| compound | space group | system | theory | remark | result | experimental value |
|---|---|---|---|---|---|---|
| PtAuSn₄ | P4/mmm | (1 0 1)-oriented surface, 7.6 Å thick film | AM05 | - | calculated band gap 0.00 eV | - |
| ZrAgAl | P6̄2m | - | HSE06 | - | volume 18.7 Å³ per atom | - |
| Li₄Al₂₀O₃₁ | R3 | - | r2SCAN | - | net magnetic moment 0.00 μB per atom | - |
| Sr6ZnGa3 | P21/m | - | r2SCAN | - | field gradient Vzz (Zn) -4.11 ×10²¹ V/m²; field gradient's asymmetry (Zn) 0.38; quadrupole coupling size (Zn) 12.1 MHz; highest NQR line (Zn) 3.54 MHz | - |
| BaGe₃ | P6₃/mmc | - | r2SCAN | - | highest phonon frequency 244 cm-1; mean phonon frequency 111 cm-1; Debye temperature of the mean phonon frequency 214 K; widest phonon gap 50 cm-1; zero point energy 20.7 meV/atom; isochoric specific heat at 298 K 0.273 J/(g K) | Debye temperature 205 K (polycrystal, calorimetric, normal-state low-temperature heat capacity) |
| cubic tricobalt tetraoxide | - | at T = 600 K | r2SCAN+U | - | median free path (heat carriers) 72 nm; median speed (heat carriers) 4.0 km/s; median lifetime (heat carriers) 18 ps | - |
| Ta₃Ag | P4/mmm | - | BEEF-vdW | - | calculated band gap 0.00 eV | - |
| Al₆BAs₇ | R3m | ε_biax = +1.5% in the (0001) plane | PBEsol | doubtful: the gap is so narrow that the bands may be inverted | hole mass (harmonic mean over directions) 0.154 m_e | - |
| BiScCr2O6 | R3 | - | r2SCAN+U and HSE06 | - | strongest infrared line 407 cm-1; strongest infrared line's intensity 3017 km/mol; total infrared intensity 10608 km/mol; highest polar longitudinal frequency 707 cm-1 | - |
| ordered Sn₀.₂₅Ge₀.₅Si₀.₂₅ | P4̄m2 | - | r2SCAN | - | volume 24.8 Å³ per atom | - |
| YAg₇F₁₂ | P1̄ | - | HSE06 | - | sizes of the largest moments within atomic spheres (Ag) 0.58 μB; sizes of the largest moments within atomic spheres (F) 0.12 μB | - |
| ordered In₀.₄Ga₀.₂Al₀.₄As | I4̄m2 | - | PBEsol | - | mean electron effective mass 0.04 electron masses | - |
| ordered ZrCuSn₀.₅Si₀.₅As | P4̄m2 | - | r2SCAN | - | reflectance (450 nm) 47 %; reflectance (550 nm) 50 %; reflectance (633 nm) 51 %; reflectance (650 nm) 51 % | - |
| Ba₂LaRhO₆ | Fm3̄m | - | r2SCAN | - | Curie temperature 247 K; mean field temperature 313 K; Curie Weiss temperature 313 K; magnon bandwidth 112 meV | - |
| ordered Mg₀.₅Cd₁.₅GeO₄ | R3̄m | - | PBEsol | doubtful | static dielectric constant 11.5 | - |
| AlOCl/WTe₂ heterobilayer | - | - | r2SCAN+rVV10 | - | binding energy 12.6 meV/Å²; spacing 3.68 Å; interface dipole -0.119 eV | - |
| Cs2Fe2Br7 | Cm | - | r2SCAN+U+rVV10 shifted to the HSE06 gap | - | refractive index at long wavelengths 1.83; electronic permittivity 3.36; refractive index at 589 nm 2.84; birefringence at long wavelengths 0.144; birefringence at 589 nm 2.294; onset of direct absorption at 1 per μm 2.12 eV | - |
| Co2FeAl | Fm-3m | - | r2SCAN + SOC | - | orbital moments (spins along a, Co) 0.033 μB; orbital moments (spins along a, Fe) 0.037 μB | - |
| interface of AlGaSb (50% Al) with In₀.₈₇₅Al₀.₁₂₅As₀.₉₃₇₅Sb₀.₀₆₂₅ on a (001) InAs substrate | - | - | HSE06 + SOC | - | electron barrier from the first layer into the second -1.140 eV; hole barrier from the first layer into the second 0.394 eV; calculated first layer's gap 1.177 eV; calculated second layer's gap 0.432 eV | - |
| Mg₂Pd₅Sb | Pbam | - | r2SCAN | - | states at Fermi level with spin-orbit coupling 0.39 per eV per atom | - |
| ordered AlP₀.₄Sb₀.₂As₀.₄ | C2 | - | PBEsol | - | Vickers hardness (empirical estimate) 5.922 GPa; longitudinal speed of sound in a polycrystal 6.078 km/s; transverse speed of sound in a polycrystal 3.400 km/s; elastic Debye temperature 396.6 K | - |
| Ga2SbAs | I-42d | (101) surface, ending in half a plane of Ga over Sb | r2SCAN+rVV10 | - | calculated gap at face 0.40 eV | - |
| Ti₆Ir₇Ga₁₆ | Fm3̄m | - | r2SCAN | - | electrons per atom (filled shells, Ti 3d) 2.9; band centre from the Fermi level (filled shells, Ti 3d) -1.40 eV; electrons per atom (filled shells, Ir 5d) 8.1; band centre from the Fermi level (filled shells, Ir 5d) -3.10 eV; electrons per atom (filled shells, Ga 4s) 1.0; band centre from the Fermi level (filled shells, Ga 4s) -7.38 eV | - |
| C14H20N2O2 | P21/c | - | r2SCAN+rVV10 | - | electrons per atom (filled shells, C 2p) 2.7; band centre from the valence band top (filled shells, C 2p) -5.90 eV; electrons per atom (filled shells, H 1s) 0.7; band centre from the valence band top (filled shells, H 1s) -6.06 eV; electrons per atom (filled shells, O 2p) 4.2; band centre from the valence band top (filled shells, O 2p) -4.55 eV | - |
| Y4TeSeS2 | P2/m | - | r2SCAN | - | elastic constant (C11) 134 GPa; elastic constant (C12) 52.9 GPa; elastic constant (C13) 59.2 GPa; elastic constant (C22) 136 GPa; elastic constant (C23) 58.8 GPa; elastic constant (C33) 131 GPa | - |
| HfO₂/crystalline TaWN₂ interface, with 7 interfacial O atoms per nm² | - | - | r2SCAN with HSE06 band edges | a learned potential made the glass; doubtful | hole barrier 3.412 eV | - |
| Ni2Ga2Al | P-3m1 | - | vdW-DF2 | - | density of states within about 0.4 eV of the Fermi level 0.272 states/eV per atom | - |
| orthorhombic ZnGeN2 | Pna21 | (010) surface, against: GaN | HSE06, as a correction to r2SCAN+rVV10 | - | surface ionisation energy by HSE06 6.80 eV; surface electron affinity by HSE06 3.50 eV | - |
| Ti₄InGeN₂ | P6̄m2 | - | r2SCAN+rVV10 | - | density of states within about 0.4 eV of the Fermi level 0.518 states/eV per atom | - |
| K3ScNp2Te6 | C2/m | - | r2SCAN+rVV10 | - | mean electron effective mass 0.69 electron masses | - |
| indium(II) selenide | Cc | - | HSE06 | - | calculated least direct gap 1.29 eV | InSe (hexagonal layered): smallest direct gap 1.4 eV |
| Bi₄Ta₂O₁₁ | P1̄ | Hᵢ defect | r2SCAN with HSE06 band edges | - | transition level above valence band (+1/-1) 3.17 eV; transition level below conduction band (+1/-1) 0.88 eV | - |